With PET-MAD-S 1.6 (machine-learned potential), we obtain for the (11-20) surface of Hf4C2SbAs in P-6m2 (8.4 Å film) a surface energy σ of 2.23 J m-2. Calculations on fluorite cerium(IV) oxide with r2SCANh yield a G_iso of 81.5 GPa, an isotropic Young's modulus of 216 GPa, an aggregate Poisson's ratio of 0.323, an elastic modulus C11 of 388 GPa, an elastic modulus C12 of 110 GPa and an elastic modulus C13 of 110 GPa. As measured, it has a shear modulus of 82.7 GPa (cubic fluorite, ceramic, ultrasonic shear sound speed and XRD density), a Young's modulus of 249 GPa (fluorite, polycrystal, 298 K), a Poisson's ratio of 0.3 (fluorite), a C11 of 403 GPa (Brillouin scattering) and a C12 of 105 GPa (fluorite, single crystal, 298 K). Calculations on rhombohedral barium hexafluorotitanate (11-20)/rhombohedral SrNiF6(10-10) with r2SCAN+rVV10 yield an interfacial work of separation of 0.230 J m-2, a shortest interfacial contact distance of 2.53 Å and an interfacial dipole shift of -0.104 eV. With r2SCAN meta-GGA, we obtain for KY3F10-type F10KYb3 a hull distance of 0.0 meV per atom, a cohesive energy per atom of 5.13 eV/atom, a mass per unit volume of 6.74 g cm⁻³ and a formation energy with SOC of -4.036 eV/atom. Calculations on BaBr8Fe2Tl in P1 with r2SCAN+U+rVV10 yield a mean Bader charge on thallium atoms of 0.72 e, a mean Bader charge on barium atoms of 1.58 e, a mean Bader charge on iron atoms of 1.31 e and a mean Bader charge on bromine atoms of -0.61 e. With r2SCAN+rVV10 shifted to the HSE06 gap, we obtain for Br10O4Pb9 in P4/n a refractive index perpendicular to the c axis at 589 nm of 2.45 and a refractive index along the c axis at 589 nm of 2.37. Calculations on U2Os2Zn in Immm with r2SCAN meta-GGA yield a ρ × λ (worst axis) of 14.7 ×10⁻¹⁶ Ω m² and a degree of spin polarization of the current of -9 %. With r2SCAN meta-GGA, we obtain for AuBa in Fm-3m a wavelength of the dip in reflectivity of 420 nm and a dip reflectance of 0.0 %. With an estimate of Ce³⁺'s light (PBEsol ΔSCF and a learned potential's force constants), we obtain for CaLi2N6Na2Si2Sr2 in Cm a Ce(III) luminescence Stokes shift (est.) of 0.37 eV and an estimated bandwidth of each component of the Ce³⁺ emission doublet at room temperature of 245 meV. Calculations on the (11-22) surface of SbCl5 in P63/mmc with r2SCAN+rVV10 yield a surface energy σ of 0.09 J m-2. With r2SCAN + spin-orbit coupling, we obtain for Ba4GaO8Ta in Cmmm a spin-splitting energy ΔE (VB) of 0.00 meV, a linear-in-k valence-band spin-splitting parameter of 0.00 eV Å, a spin splitting of the conduction band of 0.00 meV and a spin-splitting coefficient α for conduction electrons of 0.00 eV Å. Calculations on Hf2CuGe4 in Cmcm with r2SCAN meta-GGA yield an average energy of a set of vacancies of 1.04 eV. Calculations on Mg3O11Ta6 in P-3m1 with r2SCAN + spin-orbit coupling (remark: The undoped crystal's own electrons and holes change the coefficient by 10 μV/K or more up to 10¹⁹ per cm³ at 600 K and up to 10²⁰ at 900 K, and the second set's often at heavier doping and lower temperature too. Those values, of which some even have their sign reversed, hang on the gap, and on giving electrons and holes the same relaxation time. r2SCAN usually makes a gap too narrow. HSE06 gives these bands a gap of 1.17 eV) yield an intrinsic a-axis conductivity normalised by the relaxation time τ at room temperature of 0.00017 ×10¹⁸ per Ω m s, an intrinsic a-axis conductivity normalised by the relaxation time τ at 600 K of 0.064 ×10¹⁸ per Ω m s, an intrinsic a-axis conductivity normalised by the relaxation time τ at 900 K of 0.56 ×10¹⁸ per Ω m s, an intrinsic σ/τ along c at room temperature of 0.00015 ×10¹⁸ per Ω m s, an intrinsic σ/τ along c at 600 K of 0.052 ×10¹⁸ per Ω m s and an intrinsic σ/τ along c at 900 K of 0.40 ×10¹⁸ per Ω m s. With BEEF-vdW, we obtain for C4HfNb2Ta in P3m1 a DOS within ~0.2 eV of EF of 0.496 states/eV per atom. With r2SCAN meta-GGA, we obtain for Mg2NbPd9 in P4/mmm a distance between the nearest niobium and palladium atoms of 2.74 Å, a shortest Pd–Pd distance of 2.74 Å and a distance between the nearest magnesium and palladium atoms of 2.76 Å. With r2SCANh, we obtain for K2AgAuS2 in P21/c a static εr of 6.2. Calculations on holes in RbAl(SO4)2 in P-3m1 with r2SCAN + spin-orbit coupling yield a Seebeck coefficient at 900 K and a carrier concentration of 1e+18 cm⁻³ of 863 μV/K, a Seebeck coefficient at 900 K and a carrier concentration of 1e+19 cm⁻³ of 665 μV/K, a Seebeck coefficient at 900 K and a carrier concentration of 1e+20 cm⁻³ of 466 μV/K and a Seebeck coefficient at 900 K and a carrier concentration of 1e+21 cm⁻³ of 266 μV/K. With r2SCAN meta-GGA, we obtain for B20 GeRu a B0 of 187 GPa. Calculations on Bi2FSr3 in Pnma with r2SCAN+rVV10 yield a principal EFG component Vzz at the F site of -0.23 ×10²¹ V/m² and a F-site field-gradient asymmetry parameter of 0.73. With PET-OMat-S (machine-learned potential), we obtain for FeGeMn2N in I4/mcm a formation energy per atom of -0.25 eV/atom. With GAM, we obtain for NbPt2 in I4/mmm a frequency of the lowest Γ-point optical mode (negative values denote imaginary frequencies) of 130.1 cm⁻¹. With r2SCAN meta-GGA, we obtain for Ba2F2S2Zn in P-4m2 a CBM effective mass of 0.40 m₀. Calculations on CsMnS3Sc in Cmcm with r2SCAN+rVV10 yield a magnitude of the Mn quadrupole coupling constant of 27.2 MHz, a position of the highest-frequency peak in the manganese NQR spectrum of 7.98 MHz, a principal EFG component Vzz at the Sc site of 1.92 ×10²¹ V/m², a Sc-site field-gradient asymmetry parameter of 0.49, a magnitude of the Sc quadrupole coupling constant of 10.2 MHz and a position of the highest-frequency peak in the scandium NQR spectrum of 2.13 MHz. Calculations on Ba2Mn3O7Y in Pmmm with r2SCAN+U yield a 44 component of the elastic stiffness tensor in Voigt notation of 62.7 GPa, a 55 component of the elastic stiffness tensor in Voigt notation of 52.9 GPa and a 66 component of the elastic stiffness tensor in Voigt notation of 102 GPa. With r2SCAN meta-GGA, we obtain for AlHfRh4Zn2 in P4/mmm an EPC constant λ of 0.11, a relative contribution of the three lowest phonon branches to λ of 28 %, a SC transition temperature (Tc) of 0.00 K, a Tc (anisotropic) of 0.00 K, an electronic heat capacity coefficient renormalised by electron-phonon coupling of 4.9 mJ/(K² mol of formula units) and a sum of the spin-up and spin-down DOS at the Fermi energy of 0.23 per eV per atom. With r2SCAN with HSE06 band edges, we obtain for a Ge self-interstitial in germanium a no-phonon line energy for hole trapping by the defect in charge state +1 of 0.53 eV, a dFC (hole capture, initial charge state +1) of 0.09 eV, a peak photon energy emitted if hole capture by the +1 charge state is radiative of 0.44 eV and a photoluminescence linewidth at room temperature for recombination of a valence-band hole with the defect in charge state +1 of 0.16 eV. Calculations on Al9Co2La in P6/mmm with r2SCAN meta-GGA yield a principal EFG component Vzz at the La site of -4.35 ×10²¹ V/m², a La-site field-gradient asymmetry parameter of 0.00, a magnitude of the La quadrupole coupling constant of 21.6 MHz, a position of the highest-frequency peak in the lanthanum NQR spectrum of 4.64 MHz, a principal EFG component Vzz at the Co site of -3.02 ×10²¹ V/m² and a Co-site field-gradient asymmetry parameter of 0.00. Calculations on Ag2F8Pt in C2/m with r2SCAN meta-GGA yield a mean Bader charge on silver atoms of 1.30 e, a mean Bader charge on platinum atoms of 2.08 e and a mean Bader charge on fluorine atoms of -0.58 e. With r2SCAN meta-GGA, we obtain for AgAu2Cu in P4/mmm a ratio of absorption cross-section to particle volume for a small sphere suspended in water at wavelengths of 400 to 700 nm of 31 μm²/μm³ and a ratio of absorption cross-section to particle volume for a small sphere suspended in water at wavelengths of 700 to 1350 nm of 0.99 μm²/μm³. With r2SCAN+rVV10, we obtain for platinic sulfate in P21/c a mean Bader charge on platinum atoms of 1.50 e, a mean Bader charge on sulfur atoms of 3.98 e and a mean Bader charge on oxygen atoms of -1.18 e. Calculations on AgCaGaLa in F-43m (at the lattice parameters of CaLaCuGa) with HSEsol yield a calculated bandgap energy of 0.00 eV. Calculations on ordered BaSe0.25Te0.75 in Pmmm (-2.4% equibiaxial strain in (001)) with r2SCAN meta-GGA yield a static εr of 12.0.